DFT results

Crystal, Space group, Functional, Formation energy [eV atom⁻¹], lab value
orthorhombic Sr(N3)2, Fddd, PBE0, -0.1, formation enthalpy = 7.193 kJ/mol (thermochemical measurement)
hexagonal ScNbC2, P6_3/mmc, r²SCAN, -0.6, -